Simulation summary

At the r2SCAN level, the strontium platinum arsenide SrPtAs (P-6m2) shows a platinum 5d occupation number per atom of 9.2, an occupied Pt 5d band centre relative to EF of -3.08 eV, an arsenic 4s occupation number per atom of 1.7, an occupied As 4s band centre relative to EF of -11.24 eV, an arsenic 4p occupation number per atom of 4.1 and an occupied As 4p band centre relative to EF of -3.16 eV. According to r2SCAN, Pb3S2Se (P-3m1) (remark: doubtful) has an average electron effective mass of 0.16 m_e. According to r2SCAN, the Sr-Pt-Zn compound SrPt2Zn2 (I4/mmm) has a real permittivity ε′ at 633 nm of -13 and an imaginary permittivity ε″ at 633 nm of 14. At the r2SCAN+U level, the calcium iron oxide Ca5FeO6 (C2/m) shows a largest spin magnetic moment in an atom-centered sphere of 3.50 μ_B. At the PBEsol level, the zirconium cobalt nickel silicide Zr2CoNiSi2 (C2/m) (uniaxially strained by +1.5% along [100]) shows a cell volume per atom of 14.6 Å3/atom. At the r2SCAN level, K3Bi2(PO4)3 (C2/c) shows a K/μ of 1.65, a P-wave velocity VP of 4.57 km s⁻¹, a shear wave velocity of 2.65 km s⁻¹, a Debye-averaged speed of sound of 2.94 km s⁻¹, a Debye characteristic temperature of 361 K and a κph,min of 0.93 W m-1 K-1. At the HSE06 with spin–orbit coupling level, the Al0.5625Ga0.4375N/Al0.3125Ga0.6875N interface on AlN(0001) (remark: this method failed a lab check: barrier for holes) shows a barrier height for holes going from Al0.5625Ga0.4375N to Al0.3125Ga0.6875N of -0.234 eV. In experiments on Fe5SiB2 (I4/mcm), the band gap is 0 eV (metallic, no gap). At the r2SCAN+DMFT at 600 K with a fixed double counting, paramagnetic level, Fe5SiB2 (I4/mcm) (double counting: fixed, bands: r2scan, kelvin: 600) shows a DMFT gap in the paramagnetic phase of 0.0 eV, a largest dynamically screened local magnetic moment along a single axis in the paramagnetic phase (DMFT) of 0.57 μ_B and a maximum DMFT instantaneous local moment √⟨m_z²⟩ of 1.79 μ_B. According to r2SCAN and r2SCAN+rVV10, the magnesium mercury telluride Mg2HgTe3 (Cc) (remark: signs depend on the cell's orientation) has a r33^el of 5.78 pm/V, a r21^el of 3.73 pm/V, a r62^el of 3.70 pm/V, a r11^el of -3.57 pm/V, a r23^el of -2.68 pm/V and a r51^el of -2.45 pm/V. According to r2SCAN, the Mo-Pd compound MoPd7 (I4/mmm) has a cell volume per atom of 14.9 Å3/atom. At the r2SCAN level, the rubidium cobalt hydride RbCoH3 (P6_3/mmc) shows a solar absorptance αs (opaque) of 74 %, a visible light transmission (VLT) through a 10 nm film of 92 %, a width of the photon-energy range with hyperbolic dispersion of 1.55 eV and an average interband contribution to Im(ε) in the 800–2500 nm range of 0.23. According to HSE06+BSE, the zinc actinium oxide ZnAc2O4 (I4/mmm) (+1% (001) biaxial strain, out-of-plane dimension fixed) has an Eb (lowest direct exciton) of 0.366 eV and a refractive index at 589 nm including excitonic effects of 2.104. At the r2SCAN+U level, V2Sb(PO4)3 (C2/c) shows a conduction-band effective mass at 20° from [101] of 4.0 m_e, an electron effective mass along the b axis of 19 m_e and a conduction-band effective mass at 14° from [10−1] of 20 m_e. According to r2SCAN, the Ba-Ga-Pb compound Ba5Ga5Pb (P-6m2) has a CIELAB lightness of 76, a color coordinate a* of 2, a b* (CIELAB color) of 1 and a C*ab of 3. At the r2SCAN level, the hafnium palladium phosphide Hf2PdP2 (P6_3/mmc) shows a formation energy from the elements of -1.13 eV atom⁻¹. Measurements on ZnMoO4 (P-1) find a volume of 14.27 Å³/atom (diffraction). According to HSE06, the zinc molybdenum oxide ZnMoO4 (P2_1/c) has a cell volume per atom of 26.2 Å3/atom. According to vdW-DF-cx, Hf2Ni (I4/mcm) has a near-Fermi-level density of states (DOS, window half-width ≈ 0.2 eV) of 1.033 states/eV per atom. According to PBE0, Sc incorporated on the Hf sublattice next to Sc incorporated on the Hf sublattice in monoclinic HfO2 (remark: the host may rearrange around Sc_Hf–Sc_Hf(+1)) has a donor level (+/0) above Ev of 0.85 eV. According to r2SCAN, the sodium rhodium copper hydride Na2RhCuH6 (P-3m1) has an E_hull of 23 meV/atom, an E_coh of 2.82 eV atom⁻¹ and a density ρ of 3.26 g/cm³. In experiments on Ag2S (P21/c), the refractive index is 3.55 (at 589 nm, only one index listed). According to r2SCAN, the silver sulfide Ag2S (Cmcm) has a high-frequency dielectric constant of 8.25, an ionic permittivity of 3.82, a refractive index (RI) of 2.87, an optical anisotropy Δn of 0.294, a sub-gap reflectivity R of 0.234 and an electronic part of the polarisability (αel) of 10.3 Å³ per formula unit. According to r2SCAN, Ba2MgZn3Sn4 (P-4m2) has a real permittivity ε′ at 633 nm of 8.7 and an imaginary permittivity ε″ at 633 nm of 21. According to PET-OMAD-S (machine-learned potential), the Ta-W-Ru compound TaWRu6 (P4/mmm) has a min. optical phonon freq. at Γ (imag. as negative) of 108.9 cm⁻¹. According to HSE06, the potassium lithium oxide KLiO (Cmce) has a calculated direct band gap of 4.13 eV. According to r2SCAN, a neutral vacancy on the O sublattice in monoclinic ZnWO4 has a vacancy-induced change in total magnetic moment of 0.00 μ_B. According to GAM, Zn incorporated on the Al sublattice in Y-Ni-Al compound Y3Ni6Al2 (Im-3m) (1 out of 8) has a substitution energy E_sub of 0.59 eV. At the r2SCAN with HSE06 band edges level, amorphous ZrO2 covered by crystalline Pt3Ru, interfacial oxygen 4.5 nm⁻² (remark: a learned potential made the glass; doubtful) shows a φBp of 2.189 eV. According to HSE06, Y incorporated on the Cd sublattice in rock-salt CdO has a donor level (+/0) above Ev of 0.90 eV and a donor level (+/0) below Ec of 0.00 eV. At the r2SCAN+rVV10 shifted to the HSE06 gap level, MgSbSe2Br (C2/m) shows a 589 nm refractive index for polarization 33° off the c-axis of 2.72, a 589 nm refractive index along an indicatrix axis inclined at 32° to a of 3.36 and a b-axis refractive index at 589 nm of 3.39. According to r2SCAN, Y4SiAsS2 (P2/m) has a real permittivity ε′ at 633 nm of 5.5 and an imaginary permittivity ε″ at 633 nm of 8.0. According to r2SCAN, the Ba-La-Au compound BaLaAu2 (Pmn2_1) has a shear elastic modulus of 15.8 GPa, a modulus of elasticity in tension of 42.6 GPa, a Poisson's ratio (μ) of 0.35, a density ρ of 9.17 g/cm³, a bulk modulus under hydrostatic loading of 48.4 GPa and a universal elastic anisotropy (AU) of 0.07. According to r2SCAN+rVV10, Cu3Al(001) [Pmmn]/GaP(110) [F-43m] has a smallest cross-interface atomic separation of 2.21 Å and an interface dipole (ID) of -0.02 eV. At the r2SCAN+rVV10 with HSE06 band edges level, the PtF4(010) [Fdd2]/Si2N2O(100) [Cmc2_1] interface, coincidence cell 3 shows a barrier height for holes going from PtF4 to Si2N2O of -0.981 eV and a barrier height for electrons going from Si2N2O to PtF4 of -4.33 eV.